compound & symmetry & experimental value & functional & result \\
\hline
KNa2ScBr6 & R3 & - & hybrid DFT (HSE06) & calculated least direct gap 4.82 eV; calculated band gap with spin-orbit coupling 4.67 eV; calculated least direct gap with spin-orbit coupling 4.67 eV \\
LaZnInTe₃ & #63 & - & r2SCAN+rVV10 & calculated least direct gap 1.33 eV; calculated band gap with spin-orbit coupling 1.19 eV \\
ZnSbBO$_{5}$ & C2/c, no. 15 & - & hybrid DFT (HSE06) & calculated least direct gap 4.40 eV; calculated band gap with spin-orbit coupling 4.40 eV; calculated least direct gap with spin-orbit coupling 4.40 eV \\
BaCrO$_{4}$ & Pnma, no. 62 & optical gap = 2.63 eV (at an unstated temperature) & r2SCANh & calculated least direct gap 4.20 eV \\
K2SrNpTe4 & P2/m & - & hybrid DFT (HSE06) & calculated least direct gap 1.41 eV \\
TlHg₂UCl₆ & #225 & - & r2SCAN+U & calculated least direct gap 1.20 eV; calculated band gap with spin-orbit coupling 1.02 eV \\
HfSe3 & P21/m & - & hybrid DFT (HSE06) & calculated least direct gap 1.29 eV \\
Lu$_{3}$TaO$_{7}$ & P$\bar{1}$, no. 2 & - & hybrid DFT (HSE06) & calculated least direct gap 5.11 eV; calculated band gap with spin-orbit coupling 5.02 eV; calculated least direct gap with spin-orbit coupling 5.02 eV \\
MgSb2O6 & P42/mnm & optical gap = 4.05 eV (the middle of three measurements from 3.86 to 4.3 eV, at an unstated temperature) & hybrid DFT (HSE06) & calculated least direct gap 3.20 eV \\
RbPbSbBr$_{6}$ & P312, no. 149 & - & hybrid DFT (HSE06) & calculated least direct gap 3.39 eV; calculated band gap with spin-orbit coupling 3.06 eV; calculated least direct gap with spin-orbit coupling 3.06 eV \\
MgAs$_{2}$O$_{6}$ & P$\bar{3}$1m, no. 162 & - & GW (G₀W₀@r2SCAN) & calculated least direct gap 6.34 eV; quasiparticle weight at valence top 0.79; quasiparticle weight at conduction bottom 0.84; calculated band gap with spin-orbit coupling 6.21 eV; calculated least direct gap with spin-orbit coupling 6.34 eV \\
Cd$_{2}$MnTe$_{3}$ & P3m1, no. 156 & - & hybrid DFT (HSE06) & calculated least direct gap 2.01 eV; calculated band gap with spin-orbit coupling 1.82 eV \\
In4GeTe3S & Pa-3 & - & hybrid DFT (HSE06) & calculated least direct gap 1.38 eV \\
C$_{12}$H$_{11}$Cl$_{2}$HgNOS & P$\bar{1}$, no. 2 & - & hybrid DFT (HSE06) & calculated least direct gap 3.69 eV; calculated band gap with spin-orbit coupling 3.63 eV; calculated least direct gap with spin-orbit coupling 3.69 eV \\
CsKZrS$_{3}$ & C2/c, no. 15 & - & hybrid DFT (HSE06) & calculated least direct gap 3.12 eV; calculated band gap with spin-orbit coupling 3.00 eV \\
CaSnO$_{3}$ & Pnma, no. 62 & optical gap = 4.44 eV (at an unstated temperature) & hybrid DFT (HSE06) & calculated least direct gap 4.29 eV; calculated band gap with spin-orbit coupling 4.19 eV \\
NaYIn$_{4}$S$_{8}$ & R3m, no. 160 & - & hybrid DFT (HSE06) & calculated least direct gap 1.46 eV; calculated band gap with spin-orbit coupling 1.44 eV \\
PbLa$_{3}$VO$_{8}$ & Cmcm, no. 63 & - & hybrid DFT (HSE06) & calculated least direct gap 4.02 eV; calculated band gap with spin-orbit coupling 3.89 eV; calculated least direct gap with spin-orbit coupling 3.98 eV \\
Fr$_{2}$CuCl$_{5}$ & I4mm, no. 107 & - & r2SCAN+rVV10 & calculated least direct gap 0.56 eV; calculated band gap with spin-orbit coupling 0.35 eV; calculated least direct gap with spin-orbit coupling 0.54 eV \\
PdBr$_{2}$ & P2$_{1}$/c, no. 14 & - & hybrid DFT (HSE06) & calculated least direct gap 2.29 eV \\
henmilite (Ca$_{2}$Cu[B(OH)$_{4}$]$_{2}$(OH)$_{4}$) & - & - & hybrid DFT (HSE06) & calculated least direct gap 4.40 eV \\
C$_{12}$H$_{4}$N$_{2}$S$_{2}$ & P$\bar{1}$, no. 2 & - & r2SCAN+rVV10 & calculated least direct gap 0.46 eV \\
BaCuPuO$_{5}$ & C2/c, no. 15 & - & hybrid DFT (HSE06) & calculated least direct gap 1.76 eV \\
CsFeTi2O6 & C2/c & - & hybrid DFT (HSE06) & calculated least direct gap 4.06 eV \\